[DFT-HSE06] IrN2 in P21/c, -1.5% biaxial strain in the (100) plane: average volume per atom = 8.8 Å³ per atom
[DFT-r2SCAN] monoclinic Zr₃Fe (001) in C2/m, monoclinic, Zr termination above Fe: atom-projected moment m of the Fe atoms closest to the surface = 1.36 Bohr magnetons
[r2SCAN+rVV10 with HSE06 band edges] CaMg₂As₂(0001) with a Tl₂PtCl₆(111) overlayer: valence-band offset (Tl₂PtCl₆ minus CaMg₂As₂) = -2.18 eV, conduction-band offset (Tl₂PtCl₆ minus CaMg₂As₂) = -1.47 eV
[DFT-r2SCAN] cubic La₁₂Rh₆Bi in Im3̄, cubic: enthalpy of formation = -0.69 eV atom⁻¹
[DFT-PBEsol] orthorhombic Sc₂Ni₄BCSi₂ in Amm2, orthorhombic: enthalpy of formation = -0.60 eV atom⁻¹
[r2SCAN, with independent particles] rhombohedral Fe₈Al₃ in R3̄m, rhombohedral: film extinction coefficient at 193 nm = 1.62, real part of the film's complex refractive index at 193 nm = 1.76, layer thickness d (OD = 3, λ = 193 nm) = 66 nm
[DFT-r2SCAN] Sc4SnAsTe2 in P2/m: ρλ along the worst axis = 29.1 ×10⁻¹⁶ Ω m²
[DFT-r2SCAN] orthorhombic CaCuScTe₂Se in Cmcm, orthorhombic: energy above the hull (EAH) = 53 meV/atom, E_coh = 4.20 eV atom⁻¹, density = 5.42 g/cm^3, formation energy with SOC = -1.348 eV atom⁻¹
[r2SCAN+U+rVV10] MnH2Cl2 in C2/m: magnetic moment = 1.00 Bohr magnetons per atom
[DFT-r2SCAN] trigonal BaNpNbO₆ in P3̄1c, trigonal: electron band mass = 5.30 mₑ
[rMS-RPBEl] K2NiF4-type Ca₂SiO₄ in I4/mmm, tetragonal, at a pressure of 8 GPa: average volume per atom = 10.5 Å³ per atom; vs experimental value: Ca2SiO4 (P21/c) at ambient pressure: volume = 12.36 Å³/atom (diffraction)
[DFT-r2SCAN] Y2Pt3ZnGa4 in P-4m2: color coordinate L* = 80, a* value = 1, colour coordinate b* = 16, C* = 16
[DFT-r2SCAN] monoclinic Cu₃Ti(PO₄)₄ in Pm, monoclinic: electric field gradient (EFG) Vzz at titanium nuclei = 7.02 ×10²¹ V/m², EFG asymmetry (Ti) = 0.08, magnitude of e²qQ/h at the Ti site = 41.9 MHz, highest NQR transition frequency for Ti = 8.98 MHz
[DFT-r2SCAN] tetragonal BaPd₂O₃ in I4₁/amd, tetragonal: bulk modulus B = 108 GPa
[r2SCAN+rVV10] Pt(111)/SrCaGe(001): shortest interfacial contact distance = 2.45 angstrom, interfacial dipole = 3.36 eV
[r2SCAN+rVV10] amorphous Hf62Y38 oxide (remark: a learned potential made the glass): density = 7.825 g/cm^3, Young's modulus = 128.835 GPa, ⟨CN_cation⟩ = 6.368, average bond distance = 2.181 angstrom, formation energy E_f = -3.789 eV atom⁻¹